Simulation summary

formula, space group, system, functional, result, expt.
FePt3, C2/m, -, r2SCAN meta-GGA, NN Fe–Pt separation 2.68 Å; closest Pt–Pt contact distance 2.72 Å, -
garnet-type Ca₃Zn₃Te₂O₁₂, -, antisite Zn on the Ca sublattice, r2SCAN with HSE06 band edges, no. of unpaired electrons for defect charge +1 1; no. of unpaired electrons for defect charge 0 0.00, -
Hf₃ZrN, Cm, -, r2SCAN meta-GGA, stiffness coefficient c46 0.9 GPa, -
Cs₃NaBe₂H₈, P3̄m1, -, r2SCAN meta-GGA, calculated band gap 4.73 eV, -
LuScNb2O8, I-4m2, on the lattice of LuScV2O8, DFT (PBEsol), lowest zone-centre optic mode frequency (negative when imaginary) -101.5 1/cm, -
Mg2In3Sn2, P-1, -, r2SCAN meta-GGA, intraband plasma frequency 7.15 eV; Fermi velocity vF (rms) 10.7 ×10⁵ m/s; ρ0λ product 10.8 ×10⁻¹⁶ Ω m²; lowest plasma frequency ωp 6.66 eV; maximum plasma frequency 7.52 eV; ρλ product along the best axis 9.90 ×10⁻¹⁶ Ω m², -
In₄Bi₅, C2/m, -, r2SCAN+rVV10, shear modulus G 13.1 GPa; Young's modulus of elasticity 36.0 GPa; Poisson's coefficient ν 0.37; mass per unit volume 9.01 g cm⁻³; inverse volume compressibility 46.9 GPa; universal anisotropy factor AU 12, -
In₂TeSe, P6̄m2, -, r2SCAN meta-GGA, E_f -0.56 eV atom⁻¹, -
SrNiC₂, Amm2, at 300 kelvin, r2SCAN meta-GGA, median free path of the heat carriers 46 nm; median heat-carrier speed 3.2 km/s; median phonon lifetime (heat-carrying modes) 15 ps, -
CoGa₃, P4₂/mnm, -, DFT (PBEsol), V/N 15.1 A^3/atom, volume 15.60 Å³/atom (diffraction)
TaVGaC, P6₃mc, -, r2SCAN meta-GGA, 450 nm reflectance 49 %; 550 nm reflectance 46 %; 633 nm reflectance 44 %; 650 nm reflectance 45 %, -
Ca₂MgIr₂Al, Ibam, -, r2SCAN meta-GGA, mean Bader charge on calcium atoms 1.33 e; mean Bader charge on magnesium atoms 1.52 e; mean Bader charge on iridium atoms -3.03 e; mean Bader charge on aluminum atoms 1.88 e, -
Hf2TaVS8, P3m1, -, rVV10, lowest zone-centre optic mode frequency (negative when imaginary) -132.8 1/cm, -
Cs2KHSe2O8, C2/m, -, r2SCAN+D3(BJ)-ATM, electron effective mass m* 0.57 m₀, -
Li2ZrTeO6, R3, -, HSE06 hybrid DFT, calculated band gap 4.86 eV, optical gap 4.06 eV (at an unstated temperature)
TaNbSi₂As₂, P4mm, -, DFT (PBEsol), ρ0λ within the basal plane 42.93 10⁻¹⁶ Ω m²; ρ0λ along c 43.28 10⁻¹⁶ Ω m²; Voigt-Reuss-Hill Poisson ratio ν_VRH 0.245; polycrystalline longitudinal sound velocity 6.068 km/s; polycrystalline transverse sound velocity 3.526 km/s; elastic Debye temperature θD 463.9 K, -